DFT results

With r2SCAN+rVV10 with dielectric-dependent hybrid r2SCAN band edges, we obtain for SiGe (110) grown on GaP (110) (remark: not checked against measurements) a hole barrier from SiGe into GaP of 0.95 eV.
Calculations on La3Rh9P2 (P-3m1) with r2SCAN yield a density of states at the Fermi level of 0.59 per eV per atom.
Calculations on YAuTe$_2$ (yttrium gold telluride) (Cc, monoclinic) with r2SCAN+rVV10 yield a volume of 30.1 Å3/atom.
With HISS, we obtain for the (010) face of Ca$_6$SeTe$_5$ (C2/m, monoclinic) (film thickness 6.6 Å) a surface EA of 2.73 eV.
Calculations on TaNi$_2$ on top of AlN (10$\bar{1}$0) with r2SCAN with HSE06 band edges (remark: this method failed its lab check) yield an n-type Schottky barrier height of 2.99 eV and a p-type Schottky barrier height of 2.62 eV.
Calculations on Cs2CaAg2(SCN)6·2H2O (P21/c) with r2SCAN+rVV10 yield a main component V$_{zz}$ of the EFG tensor at Cs of -3.81 ×10²¹ V/m², a η of the EFG at Cs of 0.39, a magnitude of e²qQ/h at the Cs site of 0.316 MHz, a highest Cs NQR frequency of 0.067 MHz, a main component V$_{zz}$ of the EFG tensor at Ag of -5.17 ×10²¹ V/m² and a η of the EFG at Ag of 0.97.
In the lab, NaBiS2 (alloy, Fm-3m) shows a band gap of 1.4 eV (nanostructure, optical absorption). With HSE06@PBE, we obtain for NaBiS2 (I41/amd) (+1% uniaxial strain along [110]) a calculated lowest direct band-gap energy E$_{dir}$ of 1.241 eV.
Calculations on a substitutional Na impurity at the Cu site next to a substitutional Zn impurity at the Cu site in cuprite Cu$_2$O with r2SCAN yield a (0/+) donor level above the valence band of 0.39 eV and a (-/0) acceptor level above the valence band of 0.88 eV.
With r2SCAN, we obtain for intermetallic Mg$_3$Ag$_3$Ga$_8$ (Immm, orthorhombic) an orbital-resolved DOS at E$_F$ for Ag 4d (eV⁻¹ per Ag atom) of 0.040, an orbital-resolved DOS at E$_F$ for Ga 4s (eV⁻¹ per Ga atom) of 0.052 and an orbital-resolved DOS at E$_F$ for Ga 4p (eV⁻¹ per Ga atom) of 0.22.
With LDA, we obtain for RbKPo (I-4m2) a volume of 48.1 Å3/atom.
Calculations on PtGeSe3 (C2/m) with r2SCAN+SOC (remark: The undoped crystal's own electrons and holes change the coefficient by 10 μV/K or more up to 10¹⁸ per cm³ at 900 K, and the second set's often at heavier doping and lower temperature too. Those values hang on the gap, and on giving electrons and holes the same relaxation time. r2SCAN usually makes a gap too narrow. HSE06 gives these bands a gap of 1.34 eV) yield a largest principal value of the undoped σ/τ tensor at 600 K of 0.0017 ×10¹⁸ per Ω m s, a largest principal value of the undoped σ/τ tensor at 900 K of 0.039 ×10¹⁸ per Ω m s, an intrinsic conductivity per relaxation time σ/τ at 600 K along the second most conductive axis of 0.0015 ×10¹⁸ per Ω m s, an intrinsic conductivity per relaxation time σ/τ at 900 K along the second most conductive axis of 0.035 ×10¹⁸ per Ω m s, a σ$_3$/τ (undoped, 600 K) of 0.0010 ×10¹⁸ per Ω m s and a σ$_3$/τ (undoped, 900 K) of 0.029 ×10¹⁸ per Ω m s.
With r2SCAN, we obtain for Zr$_3$WN$_6$ (zirconium tungsten nitride) (Cmc2$_1$, orthorhombic) (calculated at 300 K) a heat-carrier mean free path (median) of 45 nm, a median speed of heat-carrying phonons of 3.2 km s⁻¹ and a τ$_{median}$ of heat-conducting phonons of 12 ps.